Calculated properties

| Crystal | Symmetry | Case | Theory | Electronic heat capacity coefficient γ [mJ/(mol K²)] | expt. |
|---|---|---|---|---|---|
| Ga2NbZr3 | Fmm2 | - | PBEsol+DMFT | 12.558 | - |
| MoTa | Cmmm | - | PBEsol+DMFT | 3.398 | - |
| MoReS4 | C2/m | - | PBEsol+DMFT | 5.094 | - |
| CrMo2Os6Si3 | Immm | - | PBEsol+DMFT | 29.82 | - |
| Co5Pt2Rh | P3m1 | - | PBEsol+DMFT | 161.20 | - |
| Ba2IrRhAs2F2 | P-4m2 | - | PBEsol+DMFT | 10.872 | - |
| DyGe2Ni2 | I4/mmm | - | PBEsol+DMFT | 8.480 | - |
| AsNbV2 | Cmcm | cell parameters taken from NbV2P | PBEsol+DMFT | 7.932 | - |
| Al3CoRh2 | P4/mmm | - | PBEsol+DMFT | 6.696 | - |
| zeta phase FeZn13 | - | -1.2% (001) biaxial strain | PBEsol+DMFT | 12.71 | - |
| (110)-oriented FeIrTi2 surface | Fm-3m | 8.5 Å thick | PBEsol+DMFT | 6.072 | - |
| LiNi3 | Pm-3m | - | PBEsol+DMFT | 30.696 | - |
| 1T-titanium ditelluride (TiTe2) | - | -0.5% [11-20] uniaxial strain | PBEsol+DMFT | 3.819 | - |
| WMnCrAl | F-43m | - | PBEsol+DMFT | 26.616 | - |
| Co6PdPt | P4/mmm | +3.6% [110] uniaxial strain | PBEsol+DMFT | 160.64 | - |
| NbS2 | R-3m | +1.2% biaxial strain in the (0001) plane | PBEsol+DMFT | 5.640 | NbS2 (P63/mmc): Sommerfeld coefficient 18.39 mJ/(mol K²) (below 10 K, from the heat capacity, on a polycrystal) |
| NbSnS2Se2 | P-3m1 | - | PBEsol+DMFT | 6.738 | - |
| RuIrCo4 | Amm2 | (010) surface, 3.9 Å film | PBEsol+DMFT | 139.68 | - |
| Hf4Ir3Mo | I4/mmm | - | PBEsol+DMFT | 7.328 | - |
| MoTe4V | P-6m2 | -3% [1-100] uniaxial strain | PBEsol+DMFT | 19.134 | - |
| TiWMoAl | F-43m | - | PBEsol+DMFT | 11.576 | - |
| OSc2Ti | P63/mmc | -1% (0001) biaxial strain | PBEsol+DMFT | 9.576 | - |
| molybdenum phosphide (MoP) | P-6m2 | - | PBEsol+DMFT | 2.014 | Sommerfeld coefficient 2.38 mJ/(mol K²) (from the heat capacity, on a single crystal) |
| B2Nb3 | P4/mbm | - | PBEsol+DMFT | 3.240 | - |